We ran DFT (r2SCAN) on orthorhombic Al3Ag4Ca2 in #64 and found that its energy above hull is 38 meV/atom, its cohesive energy is 3.20 eV/atom, its states at Fermi level is 0.36 per eV per atom, its unenhanced Sommerfeld coefficient is 7.56 mJ/(mol K²) and its density is 5.43 g/cm³.
We ran DFT (r2SCAN) on BaScS2F in P4/mmm and found that its isochoric heat capacity (50 K) is 33.0 J/(mol K), its isochoric heat capacity (100 K) is 70.5 J/(mol K), its isochoric heat capacity (200 K) is 103.5 J/(mol K), its isochoric heat capacity (298 K) is 114.0 J/(mol K), its isochoric heat capacity (600 K) is 122.0 J/(mol K) and its isochoric heat capacity (1000 K) is 123.5 J/(mol K).
When tetragonal AlGaBaS4 in #125 is calculated with r2SCAN+rVV10, the vibrational entropy (50 K) is 23.8 J/(mol K), the vibrational entropy (100 K) is 68.6 J/(mol K), the vibrational entropy (200 K) is 147.7 J/(mol K), the vibrational entropy (298 K) is 205.8 J/(mol K), the vibrational entropy (600 K) is 319.9 J/(mol K) and the vibrational entropy (1000 K) is 407.4 J/(mol K).
When rock-salt ZrC in #225 is calculated with DFT (r2SCAN), the volume at 300 K is 13.18 Å³/atom, the density at 300 K is 6.50 g/cm³, the static bulk modulus is 230 GPa, the bulk modulus at 0 K is 226 GPa, the bulk modulus at 300 K is 224 GPa and the heat capacity at constant pressure at 300 K is 38.4 J/(mol K). When it is measured, the volume is 12.98 Å³/atom (298 K, diffraction), the density is 6730 kg/m³, the bulk modulus is 209 GPa (ultrasonic) and the heat capacity is 37.9 J/(mol K) (298 K).
When orthorhombic Co3YLa in #63 is calculated with DFT (r2SCAN), the energy above hull is 88 meV/atom, the cohesive energy is 4.48 eV/atom, the states at Fermi level is 0.38 per eV per atom, the unenhanced Sommerfeld coefficient is 4.45 mJ/(mol K²) and the density is 6.69 g/cm³.
When monoclinic Lu2O6S in #15 is calculated with r2SCAN, harmonic, the ratio of the lowest phonon gap's upper edge to its lower (1 if there is no gap) by r2SCAN is 1.14, the zero-point energy by r2SCAN is 82.0 meV per atom and the vibrational entropy at 298 K by r2SCAN is 171.0 J/(mol K).
We ran DFT (r2SCAN) on orthorhombic MnMgBaS3 in #63 and found that its isochoric heat capacity (50 K) is 40.8 J/(mol K), its isochoric heat capacity (100 K) is 88.2 J/(mol K), its isochoric heat capacity (200 K) is 127.2 J/(mol K), its isochoric heat capacity (298 K) is 138.6 J/(mol K), its isochoric heat capacity (600 K) is 147.0 J/(mol K) and its isochoric heat capacity (1000 K) is 148.8 J/(mol K).
We ran DFT (r2SCAN) on HfTi3Mn8 in P3m1 and found that its energy above hull is 0.0 meV/atom, its cohesive energy is 4.00 eV/atom, its states at Fermi level is 0.54 per eV per atom, its unenhanced Sommerfeld coefficient is 15.1 mJ/(mol K²), its density is 7.20 g/cm³ and its formation energy with spin-orbit coupling is -0.148 eV/atom.
When amorphous Si48B29H23 (at.%, 2.258 g/cc) is calculated with r2SCAN+rVV10 (remark: a learned potential made the glass), the vibrational entropy at 300 K is 1.59 k_B per atom and the zero-point energy is 121 meV/atom.
When orthorhombic MoSc2N4 in #51 is calculated with PET-MAD, harmonic, at constant volume, on a structure that the potential relaxed and DFT didn't, the harmonic heat capacity at 298 K by a learned potential is 128.1 J/(mol K).
We ran DFT (r2SCAN) on V2FeRh in P4/mmm and found that its energy above hull is 121 meV/atom, its cohesive energy is 5.05 eV/atom, its states at Fermi level is 0.90 per eV per atom, its unenhanced Sommerfeld coefficient is 8.52 mJ/(mol K²) and its density is 8.19 g/cm³.
We ran r2SCAN+U on orthorhombic FeCo2O4 in #74 and found that its isochoric heat capacity (50 K) is 11.2 J/(mol K), its isochoric heat capacity (100 K) is 41.3 J/(mol K), its isochoric heat capacity (200 K) is 97.3 J/(mol K), its isochoric heat capacity (298 K) is 129.5 J/(mol K), its isochoric heat capacity (600 K) is 161.0 J/(mol K) and its isochoric heat capacity (1000 K) is 169.4 J/(mol K). Experiment gives FeCo2O4 (Fd-3m) a heat capacity of 143.3 J/(mol K) (298 K).